LaInPO (R-3m)
functional: r2SCAN
high-frequency dielectric constant ε∞: 8.24
ionic permittivity: 10.4
real part of the refractive index: 2.87
optical anisotropy Δn: 0.028
sub-bandgap reflectance: 0.234
electronic polarizability volume: 14.9 Å³ per formula unit

BaNb2N4 (Cc)
functional: HSE06
high-frequency dielectric constant ε∞: 5.50
real part of the refractive index: 2.35
optical anisotropy Δn: 0.184
sub-bandgap reflectance: 0.162
electronic polarizability volume: 19.4 Å³ per formula unit

Sr2Nb2O7 (Cmcm, No. 63)
functional: r2SCAN
remark: has imaginary modes
high-frequency dielectric constant ε∞: 4.51
real part of the refractive index: 2.12
optical anisotropy Δn: 0.123
sub-bandgap reflectance: 0.129
electronic polarizability volume: 19.8 Å³ per formula unit
ωLO,max: 859 cm^-1
measured: Sr2Nb2O7 (Cmc21): refractive index 2.06 (at 589 nm, least principal value)

Ba2As2TeO9 (P-1, No. 2)
functional: HSE06
high-frequency dielectric constant ε∞: 3.14
real part of the refractive index: 1.77
optical anisotropy Δn: 0.122
sub-bandgap reflectance: 0.078
electronic polarizability volume: 23.1 Å³ per formula unit

ZnMnTi2O6 (R3, No. 146)
functional: HSE06, on the structure from r2SCAN+U
high-frequency dielectric constant ε∞: 4.97

protoenstatite (MgSiO3)
functional: r2SCAN
high-frequency dielectric constant ε∞: 2.68
ionic permittivity: 3.93
real part of the refractive index: 1.64
optical anisotropy Δn: 0.004
sub-bandgap reflectance: 0.058
electronic polarizability volume: 4.61 Å³ per formula unit
measured: size of the birefringence 0.01 (protoenstatite, at 589 nm); MgSiO3 (Pbca): electronic permittivity 2.69 (along b, 60 K, polarised infrared reflectance); MgSiO3 (enstatite): refractive index 1.65 (approximate average index)

SrHgAs2O7 (P-1)
functional: HSE06
high-frequency dielectric constant ε∞: 3.31
real part of the refractive index: 1.82
optical anisotropy Δn: 0.074
sub-bandgap reflectance: 0.085
electronic polarizability volume: 16.1 Å³ per formula unit

SrCdB2O5 (C2/c, No. 15)
functional: r2SCAN
high-frequency dielectric constant ε∞: 3.10
ionic permittivity: 5.79
real part of the refractive index: 1.76
optical anisotropy Δn: 0.039
sub-bandgap reflectance: 0.076
electronic polarizability volume: 10.5 Å³ per formula unit

Ag3CrF6 (R-3c)
functional: HSE06
high-frequency dielectric constant ε∞: 2.68
real part of the refractive index: 1.64
optical anisotropy Δn: 0.051
sub-bandgap reflectance: 0.058
electronic polarizability volume: 12.4 Å³ per formula unit

Al2TeS2 (I41md)
functional: r2SCAN and r2SCAN+rVV10
high-frequency dielectric constant ε∞: 5.20
ionic permittivity: 2.27
real part of the refractive index: 2.28
optical anisotropy Δn: 0.051
sub-bandgap reflectance: 0.152
electronic polarizability volume: 17.5 Å³ per formula unit

C4H6CuO5 (Pmn2_1, No. 31)
functional: r2SCAN+rVV10 and HSE06
high-frequency dielectric constant ε∞: 2.68
ionic permittivity: 1.22
real part of the refractive index: 1.64
optical anisotropy Δn: 0.089
sub-bandgap reflectance: 0.058
electronic polarizability volume: 11.9 Å³ per formula unit

Ca2Hf3O8 (C2/m, No. 12)
functional: HSE06
high-frequency dielectric constant ε∞: 3.41
real part of the refractive index: 1.85
optical anisotropy Δn: 0.168
sub-bandgap reflectance: 0.088
electronic polarizability volume: 19.5 Å³ per formula unit

CaAu2F8 (I422)
functional: r2SCAN
high-frequency dielectric constant ε∞: 2.55
ionic permittivity: 2.11
real part of the refractive index: 1.60
optical anisotropy Δn: 0.055
sub-bandgap reflectance: 0.053
electronic polarizability volume: 13.5 Å³ per formula unit

BaSr3Te4 (Pm-3m)
functional: r2SCAN and r2SCAN+rVV10
high-frequency dielectric constant ε∞: 5.38
ionic permittivity: 5.45
real part of the refractive index: 2.32
optical anisotropy Δn: 0.000
sub-bandgap reflectance: 0.158
electronic polarizability volume: 43.9 Å³ per formula unit

Ba2U2O7 (Imma)
functional: r2SCAN+U and HSE06
high-frequency dielectric constant ε∞: 3.95
ionic permittivity: 15.1
real part of the refractive index: 1.99
optical anisotropy Δn: 0.008
sub-bandgap reflectance: 0.109
electronic polarizability volume: 22.6 Å³ per formula unit

CaPtF6 (P-31c, No. 163)
functional: r2SCAN
high-frequency dielectric constant ε∞: 2.42
ionic permittivity: 2.28
real part of the refractive index: 1.56
optical anisotropy Δn: 0.029
sub-bandgap reflectance: 0.047
electronic polarizability volume: 8.89 Å³ per formula unit

CuSeO4 (Pnma, No. 62)
functional: HSE06
high-frequency dielectric constant ε∞: 3.36
real part of the refractive index: 1.83
optical anisotropy Δn: 0.025
sub-bandgap reflectance: 0.086
electronic polarizability volume: 7.82 Å³ per formula unit

Ba2TaN3 (Cmce, No. 64)
functional: r2SCAN
remark: has imaginary modes
high-frequency dielectric constant ε∞: 5.73
real part of the refractive index: 2.39
optical anisotropy Δn: 0.069
sub-bandgap reflectance: 0.169
electronic polarizability volume: 17.9 Å³ per formula unit
ωLO,max: 975 cm^-1

Ba3Hf2O7 (I4/mmm, No. 139)
functional: r2SCAN
high-frequency dielectric constant ε∞: 4.16
lowest zone-center optical phonon frequency: 64 cm^-1
highest Γ-point phonon frequency including LO–TO splitting: 685 cm^-1
average polar-mode frequency ⟨ω⟩: 150 cm^-1

BaVF6 (P-1, No. 2)
functional: r2SCAN+U and HSE06
high-frequency dielectric constant ε∞: 2.51
ionic permittivity: 7.37
real part of the refractive index: 1.58
optical anisotropy Δn: 0.044
sub-bandgap reflectance: 0.051
electronic polarizability volume: 8.87 Å³ per formula unit

Ta2Mo2O11 (R-3m, No. 166)
functional: HSE06
high-frequency dielectric constant ε∞: 3.91
real part of the refractive index: 1.98
optical anisotropy Δn: 0.123
sub-bandgap reflectance: 0.108
electronic polarizability volume: 26.9 Å³ per formula unit

Sr2AlSbS5 (Cmc21)
functional: r2SCAN
remark: has imaginary modes
high-frequency dielectric constant ε∞: 6.06
real part of the refractive index: 2.46
optical anisotropy Δn: 0.267
sub-bandgap reflectance: 0.178
electronic polarizability volume: 32.6 Å³ per formula unit
ωLO,max: 491 cm^-1

ZnInAlSe4 (I-4, No. 82)
functional: HSE06
high-frequency dielectric constant ε∞: 6.03
real part of the refractive index: 2.46
optical anisotropy Δn: 0.005
sub-bandgap reflectance: 0.178
electronic polarizability volume: 26.7 Å³ per formula unit

Ba2Gd(BO3)2Cl (P21/m)
functional: r2SCAN and HSE06
high-frequency dielectric constant ε∞: 3.03
ionic permittivity: 8.62
real part of the refractive index: 1.74
optical anisotropy Δn: 0.087
sub-bandgap reflectance: 0.073
electronic polarizability volume: 18.9 Å³ per formula unit

La2Cu2O5 (C2/m)
functional: HSE06
high-frequency dielectric constant ε∞: 4.81
real part of the refractive index: 2.19
optical anisotropy Δn: 0.471
sub-bandgap reflectance: 0.140
electronic polarizability volume: 16.9 Å³ per formula unit

In2V2O7 (Cm)
functional: r2SCAN+U and HSE06
high-frequency dielectric constant ε∞: 5.41
ionic permittivity: 21.6
real part of the refractive index: 2.33
optical anisotropy Δn: 0.495
sub-bandgap reflectance: 0.159
electronic polarizability volume: 20.8 Å³ per formula unit